CaBiBrCl (R-3m) by r2SCAN+rVV10 => net spin moment 0.00 μ_B/atom
Mg2Rh3Pt (P4/mmm) by r2SCAN => net spin moment 0.00 μ_B/atom
Cs2CaSnPo4 (I-42m) by r2SCAN+rVV10 => net spin moment 0.00 μ_B/atom
Tl2MoCl6 (I4/mmm) by r2SCAN+U => net spin moment 0.00 μ_B/atom
Si2P2S (Cc) by HSEsol => net spin moment 0.00 μ_B/atom
KCrSe2 (R-3m) by r2SCAN (remark: the magnetic order is undecided) => net spin moment 0.75 μ_B/atom; vs observed: saturation moment per atom = 0.6825 μB (in a saturating field, 2 K, vibrating-sample magnetometry)
BeAlF5 (P4/n) by r2SCAN => net spin moment 0.00 μ_B/atom
B2 YZn by r2SCAN+rVV10 => net spin moment 0.00 μ_B/atom